First-principles data

Formula	Space group	Case	expt.	Method	Remark	Highest optical phonon frequency at Γ [1/cm]
BaSrAg<sub>2</sub>P<sub>2</sub>	P-3m1, trigonal	-2.4% (0001) biaxial strain	-	N12	without LO-TO splitting	276
Fe2CuGe2	Pmma	-	-	DFT-r2SCAN	without LO-TO splitting	345
HfTi<sub>2</sub>N<sub>2</sub>	Immm, orthorhombic	P = 5 GPa	-	HISS	without LO-TO splitting	665
Ta<sub>4</sub>Nb<sub>4</sub>NiPd<sub>3</sub>	I4mm, tetragonal	P = 6 GPa	-	DFT-PBEsol	without LO-TO splitting	262
Zr<sub>4</sub>CdGa	I422, tetragonal	+2% uniaxial strain parallel to [110]	-	MACE-MPA-0 (machine-learned potential)	without LO-TO splitting	174
Sc<sub>3</sub>In<sub>3</sub>GaN<sub>7</sub>	R3m, rhombohedral	-	-	DFT-PBEsol	without LO-TO splitting	634
TiSnS<sub>4</sub>	P3m1, trigonal	-3% biaxial (0001) strain at constant perpendicular cell length	-	r²SCAN+D3(BJ)	without LO-TO splitting	405
LaMgB<sub>3</sub>O<sub>7</sub>	Cmme, orthorhombic	-	-	DFT-r2SCAN	without LO-TO splitting	1192
HgCd3S2Te2	P3m1	-	-	DFT-PBEsol	without LO-TO splitting	273
BiSI	P3m1, trigonal	-	BiSI (Pnma): highest zone-centre phonon = 284 cm⁻¹ (film, Raman)	DFT (LDA)	without LO-TO splitting	241
Li2TiBr6	P-31m	-	-	MACE-MPA-0+D3(BJ) (machine-learned potential)	without LO-TO splitting	315
TaAu<sub>3</sub>	Pmmn, orthorhombic	-	-	DFT-PBEsol	without LO-TO splitting	171